HoNb2Ru4Ge2 (holmium niobium ruthenium germanide) [P4/mmm, #123] | PBE | density: 9.59 g/cm³ | states at Fermi level: 0.49 per eV per atom
cubic scandium nitride, 3 GPa | PBE | density of states within about 0.2 eV of the Fermi level: 0.024 states/eV per atom
BiSbTe$_{3}$ [C2/m], two-dimensional crystal, 2 monolayers | CHGNet 0.3.0+D3(BJ) (machine-learned potential) | cleavage energy: 0.37 J/m2
Fe$_{6}$Mn$_{2}$O$_{11}$ [P2] | r2SCAN+rVV10 | theoretical band gap: 0.29 eV
lithium magnesium nitride [P4/nmm] | r2SCAN, of the electrons alone, at long wavelengths | refractive index: 2.246 | birefringence: 0.293
B2 AgSc, under uniaxial strain of +3% in the [001] direction | PBE | density of states within about 0.2 eV of the Fermi level: 0.884 states/eV per atom | mean Fermi velocity: 4.195 10⁵ m/s | Drude plasma energy (mean over directions): 4.841 eV | Drude plasma energy (in the basal plane): 4.777 eV | Drude plasma energy (along c): 4.966 eV | resistivity times mean free path, ρλ (mean over directions): 10.46 10⁻¹⁶ Ω m²
V$_{2}$Si$_{2}$B$_{3}$O$_{11}$ [R32] | PBE | largest atomic moment: 1.89 μB | magnetisation: 0.33 T | size of the spin polarisation at Fermi level: 100 % | lead of parallel spins over the best other order: 0.0 meV per magnetic atom
Ni$_{3}$UB$_{2}$ [P6/mmm] | r2SCAN | formation energy: -0.30 eV/atom
KYS2 [R-3m] | GW (G₀W₀@PBE) | theoretical band gap: 3.75 eV; vs measured: KYS2 (R-3m): band gap = 4.01 eV (doped, band edge in photoluminescence excitation)
AlMgTe$_{2}$Br [P3m1] | a calculation of masses (PBEsol's bands fitted to HSE06's, with spin-orbit coupling) | complexity factor of the electrons in HSE06: 10.0 | density-of-states mass of the electrons in HSE06: 1.87 mₑ | electron mass in HSE06, in the lightest direction: 0.29 mₑ | electron mass in HSE06, in the heaviest direction: 2.10 mₑ | least vertical distance from the electrons' band to the next, near its edge, in HSE06: 0.46 eV | assured complexity factor of the electrons in HSE06: 10.0
Mn$_{2}$ThSi$_{2}$ [I4/mmm] | PBE | largest atomic moment: 1.75 μB | magnetisation: 0.00 T | size of the spin polarisation at Fermi level: 0.0 % | lead of parallel spins over the best other order: -22 meV per magnetic atom; vs measured: ordered moment = 1.75 μB (tetragonal, for Mn)
AlNaSiS$_{4}$ [I$\bar{4}$] | HSEsol | volume: 23.6 Å³/atom
Al$_{3}$Co [P4/mmm] | PET-OMat-S (machine-learned potential) | lowest optical phonon at the zone centre (negative if imaginary): 70.27 cm⁻¹
zinc-blende silicon carbide, -0.5% (001) biaxial strain | r2SCAN | mean electron effective mass: 0.29 m_e; vs measured: unstrained SiC (3C, F-43m): electron mass = 0.32 m_e (conductivity)
Tl$_{2}$PbSe$_{2}$O$_{8}$ [R$\bar{3}$m] | HSE06 | theoretical least direct gap: 5.06 eV
As4P3I3, sheet, +4% biaxial strain in its plane | PET-OMAD-S+D3(BJ) (machine-learned potential) | energy relative to the unstrained cell: 6.898 meV/atom | mean in-plane stress, positive in tension: 0.742 N/m
Ni$_{2}$LiSi [Fm$\bar{3}$m] | PBEsol+DMFT at 600 K with a fixed double counting | magnetic ions' share of the states at the poorer edge of the gap by DMFT, taken as 0 if there is no gap or a wide band sets it: 0.0 %
MgZnSi2O6 [R-3] | r2SCAN+rVV10 | formation energy: -2.73 eV/atom
Mo$_{2}$Ti [P$\bar{3}$m1] | LDA | density of states within about 0.2 eV of the Fermi level: 0.985 states/eV per atom | mean Fermi velocity: 4.155 10⁵ m/s | shear modulus (Hill average): 75.15 GPa | Young's modulus (Hill average): 203.2 GPa | elastic constant C11: 329.0 GPa | elastic constant C12: 171.1 GPa
L12 Pd3Ti [Pm-3m] | PBEsol (remark: without LO-TO splitting) | highest zone-center phonon frequency: 219 cm-1
ZnTe, doped with 10^20.15 cm⁻³ Sb, grown at 1000 °C with anion share 0.2 and 10^−1 bar of hydrogen, annealed at 450 °C | VASP (PBEsol) | log10 of the holes per cm³: 20.15 | log10 of the solubility per cm³: 19.87 | supersaturation: 0.158 eV
HfO2: monoclinic HfO2 with 1 C, 1 F and 3 H added, and 1 O removed, structure 3e5084 | Our DFT code (PBEsol) | energy from the start: -2.33 eV
CoWGe [Pnma] | r2SCAN | bulk modulus: 230 GPa
Bi$_{6}$NiBr [Cm] | r2SCAN+rVV10, from the Fermi surface | mean plasma frequency: 2.24 eV